Computed values

monoclinic K4Sr2SiP4 (space group Cc, No. 9) by r2SCAN+rVV10 shifted to the HSE06 gap → calculated energy difference ΔE (absorption onset minus band gap) 0.22 eV, direct optical absorption onset E_onset at 10 μm⁻¹ 2.89 eV, 589 nm absorption coefficient due to k-conserving transitions 5.9 per μm, limiting efficiency of a 0.5-micrometre-thick solar cell based on the direct absorption spectrum 25.5 %
monoclinic CsBaMnS4 (space group P21/m, No. 11) by r2SCAN+rVV10 → electron DOS mass mde 1.1 m_0, Nc at 300 K 2.9e+19 per cm³, spacing of the two lowest conduction bands in the spin channel of the CBM 0.20 eV, energy of the opposite-spin conduction band minimum above the CBM 0.86 eV, hole effective mass 1.7 m_0, effective hole mass for density of states calculations 1.7 m_0
monoclinic GaAl2P3 (space group Cc, No. 9), V_Ga center by r2SCAN with HSE06 band edges (remark: further charges may be stable) → number of unpaired spins in charge state -1 2, number of unpaired spins in charge state -2 1, number of unpaired spins in charge state -3 0.00
fergusonite GdNbO4, Cu_Nb center, 12.5% Cu by GGA-PBEsol → unit-cell edge length a 6.949 Å, unit cell dimension b 10.97 Å, unit-cell parameter c 5.041 Å, average bond length at the dopant site (4 nearest neighbors) 1.896 Å, per-atom volume change ΔV/V0 -1.095 %
monoclinic Ba2YCu5S6 (space group C2/m, No. 12) by r2SCAN+SOC (remark: The undoped crystal's own electrons and holes change the coefficient by 10 μV/K or more up to 10¹⁸ per cm³ at 900 K, and the second set's often at heavier doping and lower temperature too. Those values hang on the gap, and on giving electrons and holes the same relaxation time. r2SCAN usually makes a gap too narrow. HSE06 gives these bands a gap of 1.83 eV) → thermopower S (undoped, T = 600 K) -317 μV/K, thermopower S (undoped, T = 900 K) -306 μV/K
monoclinic Sc3Mg2Ga4 (space group C2/m, No. 12) by r2SCAN meta-GGA (remark: metallic, and in good metals electrons carry most of the heat) → bulk modulus divided by modulus of rigidity 1.51, longitudinal sound velocity 5.47 km/s, S-wave velocity VS 3.24 km/s, average sound speed v_avg 3.59 km/s, T_Debye 401 K, theoretical minimum κL 0.94 W/m-K
monoclinic Cu2GeS3 by DD-RSH-CAM with spin-orbit coupling → calculated band gap 1.53 eV [experimental value: band gap 1.65 eV (powder, 295 K, quantum-efficiency edge)]
orthorhombic RaZrS3 (space group Pnma, No. 62) by HSE06 hybrid DFT → calculated band gap 1.57 eV